First-principles data

HSE06 run on CoCuFrS2 (space group I-4m2) finished: calculated band gap = 2.1 eV
r2SCAN+rVV10 run on RbHgRhCl6 (space group P312) finished: calculated band gap = 2.3 eV
r²SCAN run on Hf2Ir5Ni (space group Pbam) finished: calculated band gap = 0.0 eV
HSE06+D3 run on rhombohedral S (space group R-3), +0.75% biaxial strain in the (0001) plane finished: calculated band gap = 3.4 eV; vs expt.: unstrained S (Fddd): band gap = 2.65 eV (direct)
r²SCAN run on Hf2RhTa2 (space group I4/mmm) finished: calculated band gap = 0.0 eV
r2SCAN+rVV10 run on ferroelectric barium monoaluminate finished: calculated band gap = 4.7 eV; vs expt.: optical gap = 6.5 eV (roughly, at 10 K, by ultraviolet excitation spectroscopy, on a powder)
PBEsol+DMFT run on BaFeO6RuSr (space group R-3m), 2:2 superlattice finished: calculated band gap = 0.9 eV
r²SCAN run on IrPtRh (space group P-3m1) finished: calculated band gap = 0.0 eV
HSE06 run on CuSnZr (space group P63mc) finished: calculated band gap = 0.0 eV
r²SCAN run on distrontium germanide (Sr2Ge) (space group Fm-3m) finished: calculated band gap = 0.6 eV
HSE06 run on C5H10N2O8Zn (space group P-1) finished: calculated band gap = 5.0 eV
HSE06+D3(BJ) run on C20H20F6O4PS12 (space group P-1), ε_[010] = +0.75%, uniaxial finished: calculated band gap = 0.0 eV
LDA run on Ba4PPt (space group P2/m), under biaxial strain of +0.5% in the (010) plane finished: calculated band gap = 0.0 eV
DD-r2SCANH run on Hf3TiO8 (space group P-43m) finished: calculated band gap = 5.6 eV
r²SCAN run on H3PuRh (space group Pm-3m) finished: calculated band gap = 0.0 eV
HSE06 run on C4H5FO2 (space group P21/c) finished: calculated band gap = 4.7 eV
B3LYP run on rhombohedral chromium(III) bromide (remark: it relaxed far from the starting structure) finished: calculated band gap = 3.4 eV; vs expt.: optical gap = 1.48 eV (1.6 K, photoluminescence)
HSE06 run on Rb2LiMnH6 (space group P-3m1) finished: calculated band gap = 2.9 eV
r2SCAN+rVV10 run on KCuPu2Cl8 (space group P-1) finished: calculated band gap = 0.7 eV
HSE06 run on CaMg2P2 (space group P-3m1) finished: calculated band gap = 2.1 eV
HSE06 run on lutetium(III) telluride (Lu2Te3) (space group R-3) finished: calculated band gap = 1.6 eV
B3LYP run on MgO5SiZr (space group Cc) finished: calculated band gap = 6.3 eV
r²SCAN run on As2CrMn (space group Pmma) finished: calculated band gap = 0.0 eV
HSE06 run on ordered InTe0.75Se0.25 (space group P2/c) finished: calculated band gap = 0.0 eV
HSE06 run on Ag2AsBiTe4 (space group P2/m) finished: calculated band gap = 0.0 eV
r²SCAN run on ordered Ba0.5Ca0.5Si2 (space group P6/mmm), 1:1 superlattice finished: calculated band gap = 0.0 eV
r2SCANh run on AlBN2 (space group Pmc21), (001)-plane biaxial strain: +1%, cell clamped out of plane finished: calculated band gap = 5.4 eV
HSE06 run on KZn2BO3Cl2 (space group R32) finished: calculated band gap = 5.5 eV; vs expt.: optical gap = 6.42 eV (UV absorption edge)
PBEsol run on Mg3Nb6O11 (space group P-3m1), under biaxial strain of -0.75% in the (0001) plane finished: calculated band gap = 0.1 eV
HSE06 run on Ac2LiMoO6 (space group P21/c) finished: calculated band gap = 1.5 eV
HSE06 run on F6PdSn (space group R-3m), with the lattice vectors of PdPbF6 finished: calculated band gap = 2.8 eV
r²SCAN run on EuN2Pa (space group R-3m) finished: calculated band gap = 0.0 eV